DFT results

Within PBEsol, hexagonal Al1 Cu1 in P6₃/mmc, #194 is found to have a resistivity at 300 K of 8.2 μΩ cm. Measurements on Al1 Cu1 (C2/m) find a resistivity of 11.4 μΩ cm.
orthorhombic ordered W₀.₅Mo₀.₅Ge₀.₅Si₀.₅ in Pmm2, #25 was studied in PBEsol, where its resistivity at 300 K equals 17.5 μΩ cm.
rock-salt TiN in Fm-3m was studied in r2SCAN, where its resistivity at 300 K equals 16.9 μΩ cm. Measurements on it find a resistivity of 25 μΩ cm (rock-salt).
trigonal Al1 C1 Mo1 W1 in P3m1, #156 was studied in PBEsol, where its resistivity at 300 K equals 31.8 μΩ cm.
tetragonal Ag1 Ir2 Ti1 in P4/mmm, #123 (using the TiAgAl₂ cell parameters) was studied in PBEsol, where its resistivity at 300 K equals 47.5 μΩ cm.
B2 RhAl was studied in r2SCAN, where its resistivity at 300 K equals 4.2 μΩ cm.
HfMo2 in Fd-3m was studied in r2SCAN, where its resistivity at 300 K equals 12.2 μΩ cm.
Within PBEsol, hexagonal TiB₂ (remark: doubtful) is found to have a resistivity at 300 K of 6.4 μΩ cm. In the lab, TiB2 (P6/mmm) shows a resistivity of 6.6 μΩ cm (single crystal, 298 K, four-point ac impedance).